Formula	Symmetry	Case	Method	Remark	Result	experiment
hexagonal Sc<sub>2</sub>S	P6<sub>3</sub>/mmc	-	r²SCAN	-	unscreened Drude plasma energy 2.31 eV; first (lowest) plasmon energy 16.61 eV; α<sub>s</sub> (opaque sample) 60 %; luminous transmittance of a 10 nm thick film 43 %; hyperbolic bandwidth 0.00 eV; average interband ε₂ between 800 and 2500 nm 15	-
rhombohedral PdPt<sub>2</sub>Cu	R-3m	-	r²SCAN	-	average Bader charge of Pd 0.09 e; average Bader charge of Pt -0.23 e; average Bader charge of Cu 0.37 e	-
CoAl7	Fm-3m	-	PET-OMat-S (machine-learned potential)	-	lowest optical phonon frequency at Γ (imaginary shown as negative) 64.79 cm⁻¹	-
hexagonal MgCdZnO<sub>3</sub>	P6<sub>3</sub>mc	-	r²SCAN	without LO-TO splitting	ω<sub>max</sub>(Γ) 627 cm⁻¹	-
tetragonal La<sub>2</sub>Cu<sub>4</sub>GaSn<sub>3</sub>	P-4m2	-	r²SCAN	-	Bader volume averaged over La sites 23.0 Å³; Bader volume averaged over Cu sites 16.9 Å³; Bader volume averaged over Ga sites 19.3 Å³; Bader volume averaged over Sn sites 24.5 Å³	-
beta-MoB	Cmcm	+0.8% uniaxial strain along [010]	r²SCAN	-	atomic volume 10.3 Å3/atom	unstrained MoB (I41/amd): volume 10.23 Å³/atom (diffraction)
hexagonal Sc<sub>6</sub>FeAs<sub>2</sub>	P-62m	-	r²SCAN	-	average Fe spin magnetic moment within the atomic sphere 2.25 μ_B	-
triclinic Ge<sub>5</sub>As<sub>4</sub>P<sub>25</sub>	P1	-	r2SCAN+rVV10	-	E<sub>form</sub> 0.05 eV/atom	-
monoclinic TiVO<sub>4</sub>	C2/m	(001) surface, outermost layer O, subsurface VO	r2SCAN+U	-	Δz of surface O (positive away from the slab center) 0.06 Å	-
rhombohedral Y<sub>8</sub>ZnP<sub>3</sub>Te<sub>4</sub>	R-3m	-	r2SCAN+rVV10	-	density of states at the Fermi energy 0.26 per eV per atom	-
Ti5Co6In	Cmmm	-	r²SCAN	-	partial DOS of Ti 3d states at E<sub>F</sub> per eV and Ti atom 0.48; partial DOS of Co 3d states at E<sub>F</sub> per eV and Co atom 0.14; partial DOS of In 5s states at E<sub>F</sub> per eV and In atom 0.012; partial DOS of In 5p states at E<sub>F</sub> per eV and In atom 0.24	-
tetragonal Ni<sub>12</sub>SiSb<sub>3</sub>	P4/mmm	-	r²SCAN	-	V<sub>zz</sub> at the Si nucleus -0.63 ×10²¹ V/m²; Si quadrupolar asymmetry parameter η<sub>Q</sub> 0.00	-
trigonal Ge<sub>3</sub>SSe<sub>5</sub>	P3m1	-	r2SCAN+rVV10	-	bulk modulus 38 GPa	-
hexagonal Sc<sub>2</sub>Cu<sub>3</sub>Zn	P6<sub>3</sub>/mmc	-	r²SCAN	-	bulk modulus 110 GPa	-
AlSiP	R3m	-	r²SCAN	-	calculated lowest direct bandgap 2.25 eV	-
tetragonal Li<sub>3</sub>La<sub>2</sub>AlSn<sub>4</sub>	P-4m2	-	r²SCAN	-	V<sub>zz</sub> at the La nucleus 4.61 ×10²¹ V/m²; La quadrupolar asymmetry parameter η<sub>Q</sub> 0.85; magnitude of e²qQ/h at the La site 23.0 MHz; highest nuclear quadrupole resonance frequency of lanthanum 4.54 MHz; V<sub>zz</sub> at the Al nucleus -0.19 ×10²¹ V/m²; Al quadrupolar asymmetry parameter η<sub>Q</sub> 0.00	-
trigonal PaUTi	P-3m1	-	HSE06, intrinsic part, bands filled at 300 K	-	HSE06 SHC -271 ħ/e S/cm; σ<sub>SH</sub> (HSE06, spin ∥ spin current) 321 ħ/e S/cm	-
tetragonal Fe<sub>2</sub>PtPd	P4/mmm	+2.4% biaxial strain parallel to (001)	r²SCAN	-	lowest optical phonon frequency at Γ (imaginary shown as negative) 105.5 cm⁻¹	-
tetragonal Cr<sub>3</sub>Fe<sub>4</sub>	I4/mmm	-	r²SCAN	-	closest Fe–Fe contact distance 2.47 Å; minimum Cr–Fe interatomic distance 2.51 Å; closest Cr–Cr contact distance 2.53 Å	-
monoclinic Zr<sub>2</sub>Ru<sub>4</sub>Ga<sub>3</sub>	C2/m	-	r²SCAN	-	plasma frequency ω<sub>p</sub> 2.38 eV; rms band velocity at the Fermi level 2.99 ×10⁵ m/s; ρ<sub>0λ</sub> product 29.7 ×10⁻¹⁶ Ω m²; lowest plasma frequency ω<sub>p</sub> 1.62 eV; ω<sub>p</sub>,max 2.94 eV; ρλ product along the best axis 23.1 ×10⁻¹⁶ Ω m²	-
Li4AgCl5	R3m	-1% uniaxial strain along [1-100]	r²SCAN	without LO-TO splitting	ω<sub>max</sub>(Γ) 429 cm⁻¹	-
1T-TiS<sub>2</sub>	-	Ti vacancy defect (Vac<sub>Ti</sub>), defect formation energy minimized over growth conditions	r2SCAN+rVV10 with HSE06 band edges	-	defect formation energy E^f for a mid-gap Fermi level 2.01 eV	-
SiBr2Cl	C2/m	at 2 GPa	G0W0+BSE	-	binding energy of the lowest Q = 0 exciton 1.258 eV; energy of the lowest optically active exciton 5.720 eV; real part of the complex refractive index at 589 nm with excitonic effects 1.900	-
Sr2RhTaO6	I4/m	holes	r2SCAN+SOC	The undoped crystal's own electrons and holes change the coefficient by 10 μV/K or more up to 10¹⁸ per cm³ at 900 K, and the second set's often at heavier doping and lower temperature too. Those values hang on the gap, and on giving electrons and holes the same relaxation time. r2SCAN usually makes a gap too narrow. HSE06 gives these bands a gap of 2.99 eV	largest ratio of power factor to scattering time at 300 K 22 ×10¹⁰ W/(m K² s); largest ratio of power factor to scattering time at 600 K 45 ×10¹⁰ W/(m K² s); largest ratio of power factor to scattering time at 900 K 59 ×10¹⁰ W/(m K² s)	-